Simulation summary

MnP-type PtGe in Pnma, at 300 K; DFT-r2SCAN (remark: metallic, and in good metals electrons carry most of the heat; the lattice part leaves out scattering by electrons, so may be too high); electron thermal conductivity ke at 300 K (WF law) 33 W m⁻¹ K⁻¹; κL 2.4 W m⁻¹ K⁻¹; κ_lat without phonon-isotope scattering 2.4 W m⁻¹ K⁻¹; polycrystalline lattice thermal conductivity (100 nm grain size) 1.8 W m⁻¹ K⁻¹; phonon thermal diffusivity Dph 1.0 mm²/s; constant-volume volumetric heat capacity ρc_v 2.42 MJ/(m³ K); heat-capacity-weighted anharmonic linewidth-to-frequency ratio in percent 2.8
amorphous Al39Hf25Sr21Y15 oxide; r2SCAN+rVV10 (remark: a learned potential made the glass; this method failed its lab check; its conductivities tend to be low); κAF(600 K) 0.900 W m⁻¹ K⁻¹
Br5HgKMn in C2/c; r2SCAN+U+rVV10; splitting between the top valence band and the next same-spin band 0.00 eV
tetragonal CuInSe2 (110)/tetragonal InGaP2 (100) [zincblende (110)] stack; r2SCAN+rVV10 with dielectric-dependent hybrid r2SCAN band edges (remark: not checked against measurements); valence-band offset (film minus the substrate) 0.18 eV; conduction-band offset (film minus the substrate) -0.94 eV
CeHf3O8 in P-1, oxygen interstitial; DFT-HSE06 (remark: further charges may be stable); E(2+/0) - E_VBM 0.77 eV; E_CBM - E(2+/0) 3.15 eV; E(0/2-) - E_VBM 2.29 eV; E_CBM - E(0/2-) 1.63 eV
AlMoP in I4mm; DFT-r2SCAN (remark: metallic, and in good metals electrons carry most of the heat); K/G 1.19; compressional wave velocity 7.83 km/s; shear sound velocity 4.94 km/s; average acoustic velocity 5.43 km/s; Debye temperature 673 K; theoretical minimum κL 1.7 W m⁻¹ K⁻¹
AgCoF4 in P21/c; r2SCAN+U; formation energy per atom -1.86 eV/atom
As2BaO8Zn2 in P21/c, hydrogen interstitial; r2SCAN with HSE06 band edges; E(+/-) - E_VBM 3.73 eV; E_CBM - E(+/-) 1.47 eV
Li4O5Se in C2/c, copper interstitial; r2SCAN with HSE06 band edges (remark: further charges may be stable); E(+/-) - E_VBM 3.46 eV; E_CBM - E(+/-) 1.35 eV
FK5La4O16Si4 in I-4; DFT-r2SCAN; root-mean-square displacement of K along one axis at 0 K 0.055 Å; root-mean-square displacement of La along one axis at 0 K 0.033 Å; root-mean-square displacement of Si along one axis at 0 K 0.042 Å; root-mean-square displacement of O along one axis at 0 K 0.060 Å; root-mean-square displacement of F along one axis at 0 K 0.069 Å
Na3BaCa2Sb2Bi in Amm2; DFT (LDA) (remark: doubtful: it includes the strain energy of another functional's geometry); mixing enthalpy with respect to P-62m Na3Ba3Sb2Bi and P-62m Na3Ca3Sb2Bi 5.347 meV per atom
Mn3Nb2Rh in P63/mmc; DFT-r2SCAN (remark: metallic, and in good metals electrons carry most of the heat); K/G 1.59; compressional wave velocity 5.73 km/s; shear sound velocity 3.35 km/s; average acoustic velocity 3.72 km/s; Debye temperature 450 K; theoretical minimum κL 1.1 W m⁻¹ K⁻¹
Cs3OI in Pm-3m; DFT-PBEsol; harmonic mean of the directional hole effective masses 0.864 m0; modulus of rigidity (Hill average) 9.45 GPa; aggregate Young's modulus Y (VRH) 23.87 GPa; single-crystal elastic constant C11 33.97 GPa; single-crystal elastic constant C12 8.23 GPa
Ba6Gd2O18W3 in R-3m; DFT-r2SCAN; calculated direct band gap 3.11 eV; calculated band gap with SOC 2.98 eV
Be2CoPt in Fm-3m; DFT-r2SCAN; formation energy per atom -0.56 eV/atom
BiMnO5V in P1, hafnium dopant on a vanadium site, 1 in 4; DD-PBE0; calculated largest eigenvalue gap in the neighborhood of the Fermi level 2.545 eV; calculated gap between the highest occupied and lowest unoccupied levels 2.545 eV; cell spin magnetic moment 1 μB; largest on-site spin moment 4.344 μB; vs lab value: undoped BiMnO5V (P-1): band gap = 1.8 eV (powder, diffuse reflectance)
Y3BiO3 in C2/m; DFT-r2SCAN; Bader partial charge averaged over Y sites 2.06 e; Bader partial charge averaged over Bi sites -1.73 e; Bader partial charge averaged over O sites -1.49 e
film of fcc Cu (100) on cubic CaTe (100); r2SCAN+rVV10 with HSE06 band edges (remark: this method failed a lab check: a barrier's change between two metals on one substrate); n-SBH 0.59 eV; p-SBH 1.43 eV
(001) O3SZn4 surface in I-42m, terminated by half a layer of Zn over 2 O, from the bulk band edges; DFT-HSE06; surface EA 3.71 eV
Al4AsNP2 in Pmm2; DFT-PBEsol; B0 97 GPa
germanium(IV) sulfate in R3; DFT-r2SCAN; stiffness matrix element C11 110 GPa; stiffness matrix element C12 30.8 GPa; stiffness matrix element C13 51.7 GPa; stiffness matrix element C33 115 GPa; stiffness matrix element C44 40.3 GPa; stiffness matrix element C14 -6.0 GPa
Sr2Co0.5Ca0.5WO6 in P-1, random-alloy phase; r2SCAN+U; density ρ 6.35 g/cm³; unit-cell volume increase over the Vegard value 0.1 %
Ru3Si2Th in P6/mmm; DFT-r2SCAN; bare conduction-electron plasma energy Ep 4.68 eV; minimum unscreened ħω_p over polarizations 2.59 eV; lowest plasmon frequency 17.42 eV; total solar absorptance of an opaque surface 41 %; visible light transmission (VLT) through a 10 nm film 24 %; width of the photon-energy range with hyperbolic dispersion 0.00 eV
Cs2F6Nb in P-3m1; DFT-r2SCAN; antiferromagnetic ordering temperature 1.1 K; magnetic transition temperature from mean-field theory (MFT) 3.5 K; asymptotic Curie temperature -3.1 K; energy span of the magnon dispersion 1.9 meV; maximum spin-wave velocity 1.3 km/s; lowest magnon propagation speed 0.28 km/s
Hf3In4PbTe4 in Pm; HSE06+D3(BJ); calculated VBM–CBM gap 0.00 eV
Ba4Pt2Zn in Cm; DFT-r2SCAN; formation energy per atom -0.58 eV/atom
AgCo2Cu4 in R3m; DFT-PBEsol; lattice constant a 2.562 Å; c 44.12 Å
CN4Sr4 in Pnma, holes in the valence band; r2SCAN with spin–orbit coupling (remark: The undoped crystal's own electrons and holes change the coefficient by 10 μV/K or more up to 10¹⁸ per cm³ at 900 K, and the second set's often at heavier doping and lower temperature too. Those values hang on the gap, and on giving electrons and holes the same relaxation time. r2SCAN usually makes a gap too narrow; The holes are so heavy that they may hop rather than move in bands, which the calculation assumes); maximum S²σ/τ at 300 K 6.8 ×10¹⁰ W/(m K² s); maximum S²σ/τ at 600 K 7.4 ×10¹⁰ W/(m K² s); maximum S²σ/τ at 900 K 8.8 ×10¹⁰ W/(m K² s)
calcium orthostannate in I4/mmm; DFT-r2SCAN; formation energy per atom -2.62 eV/atom
InSbTe3 in P21/m; r2SCAN with spin–orbit coupling (remark: The undoped crystal's own electrons and holes change the coefficient by 10 μV/K or more up to 10²⁰ per cm³ at 300 K, up to 10²¹ at 600 K and up to 10²¹ at 900 K, and the second set's often at heavier doping and lower temperature too. Those values, of which some even have their sign reversed, hang on the overlap, and on giving electrons and holes the same relaxation time. r2SCAN can close a real gap. HSE06 gives these bands no gap); Seebeck coefficient S of the undoped material at 300 K 1 μV K⁻¹; Seebeck coefficient S of the undoped material at 600 K -29 μV K⁻¹; Seebeck coefficient S of the undoped material at 900 K -49 μV K⁻¹
IrK3O3 in P63/mmc; DFT-r2SCAN; mean atomic volume 21.5 Å^3/atom
C2H16N4O18P2U2 in P-1; r2SCAN+rVV10; stiffness matrix element C44 11.0 GPa; stiffness matrix element C55 10.4 GPa; stiffness matrix element C66 8.1 GPa; stiffness matrix element C14 3.3 GPa; stiffness matrix element C15 -5.8 GPa; stiffness matrix element C16 1.3 GPa